Simulation summary

compound  space group  case  functional  result  observed
Y2FeZnC  P4/mmm  +3.6% uniaxial strain along [110]  AM05  lowest optical phonon at the zone centre (negative if imaginary) -43.15 cm⁻¹  -
Au3In  Pmmn  -  GGA-PBEsol  lowest optical phonon at the zone centre (negative if imaginary) 44.70 cm⁻¹  -
sulfur  Cmcm  under an applied pressure of 8 GPa  r2SCAN+D3(BJ)  lowest optical phonon at the zone centre (negative if imaginary) 104.1 cm⁻¹  -
Sr2LaCu  P4mm  -  PET-OMat-S (machine-learned potential)  lowest optical phonon at the zone centre (negative if imaginary) 48.68 cm⁻¹  -
Sb4AlP4As  I-4m2  on the lattice of In4AlP4As  GGA-PBEsol  lowest optical phonon at the zone centre (negative if imaginary) -85.15 cm⁻¹  -
anatase TiO2  I41/amd  +1.6% biaxial strain in the (001) plane  GGA-PBEsol  lowest optical phonon at the zone centre (negative if imaginary) 108.1 cm⁻¹; mean lattice thermal conductivity at 300 K 6.830 W/(m K); lattice thermal conductivity across the c axis at 300 K 8.146 W/(m K); lattice thermal conductivity along the c axis at 300 K 4.198 W/(m K); mean lattice thermal conductivity at 300 K with a single isotope of each element 6.843 W/(m K)  TiO2 (I41/amd): thermal conductivity 13.9 W/(m K) (film, 345 nm, in the basal plane, 295 K, beam-offset time-domain thermoreflectance), thermal conductivity 4.3 W/(m K) (film, 345 nm, along c, 295 K, time-domain thermoreflectance); TiO2 (anatase, I41/amd): thermal conductivity 5.7 W/(m K) (300 nm polycrystalline sputtered film, through-thickness, electrical conductivity below 3 S/m, pulsed light heating thermoreflectance)
Cd4SSeTe2  P-42m  +6.75% shear strain between [001] and [100]  r²SCAN  lowest optical phonon at the zone centre (negative if imaginary) 39.41 cm⁻¹  -
Tl3IBr2  Immm  -  BEEF-vdW  lowest optical phonon at the zone centre (negative if imaginary) 21.37 cm⁻¹  -